Experiment gives Fe3Se4 (C2/m) a saturation moment per atom of 0.09857 μB (experimental value quoted from Adachi 1961). We ran r2SCAN on Fe<sub>3</sub>Se<sub>4</sub> (triiron tetraselenide) [P6<sub>3</sub>/m, hexagonal] and found that its net magnetic moment is 0.99 μB per atom.
We ran r2SCAN on Ni<sub>15</sub>Zn<sub>12</sub>Al<sub>2</sub>As<sub>2</sub> [P2/m, monoclinic] and found that its net magnetic moment is 0.00 μB per atom.
When zircon-type holmium chromate is calculated with HSE06 (remark: 4f moments left out), the net magnetic moment is 0.00 μB per atom.
When MnCu<sub>8</sub> [I4/mmm, tetragonal] is calculated with r2SCAN, the net magnetic moment is 0.00 μB per atom.
We ran r2SCAN on Bi<sub>2</sub>HgZr<sub>4</sub>N<sub>3</sub> [P-3m1, trigonal] and found that its net magnetic moment is 0.00 μB per atom.
We ran r2SCAN on PuVSi<sub>3</sub> [P6<sub>3</sub>/mmc, hexagonal] and found that its net magnetic moment is 0.00 μB per atom.
We ran r2SCAN on LiLa<sub>2</sub>Ni<sub>4</sub>Ge<sub>3</sub> [P-4m2, tetragonal] and found that its net magnetic moment is 0.00 μB per atom.
In experiments on Fe0.75Co0.25 (alloy, Im-3m), the saturation moment per atom is 2.45 μB (magnetization). We ran r2SCAN on Fe3Co [P4/mmm] and found that its net magnetic moment is 2.44 μB per atom.
When La<sub>2</sub>CoCu<sub>3</sub>Ge<sub>4</sub> [P-4m2, tetragonal] is calculated with r2SCAN, the net magnetic moment is 0.00 μB per atom.
When ordered CdTe<sub>0.5</sub>S<sub>0.5</sub> [R3m, rhombohedral] is calculated with r2SCAN, the net magnetic moment is 0.00 μB per atom.
We ran r2SCAN+rVV10 on Pu<sub>4</sub>PI<sub>5</sub> [C2/m, monoclinic] and found that its net magnetic moment is 2.40 μB per atom.
When Rb<sub>2</sub>MnF<sub>5</sub> [P4/mmm, tetragonal] is calculated with r2SCAN+U, the net magnetic moment is 0.00 μB per atom.
We ran r2SCAN on HfFe6Ge6 [P6/mmm] and found that its net magnetic moment is 0.00 μB per atom.
When Ag<sub>2</sub>CdGeSe<sub>4</sub> [Pc, monoclinic] is calculated with r2SCAN+rVV10, the net magnetic moment is 0.00 μB per atom.
We ran r2SCAN on Hf5N4 [I4/m] and found that its net magnetic moment is 0.00 μB per atom.
We ran r2SCAN on LiGaGe2As4 [I-42m] and found that its net magnetic moment is 0.00 μB per atom.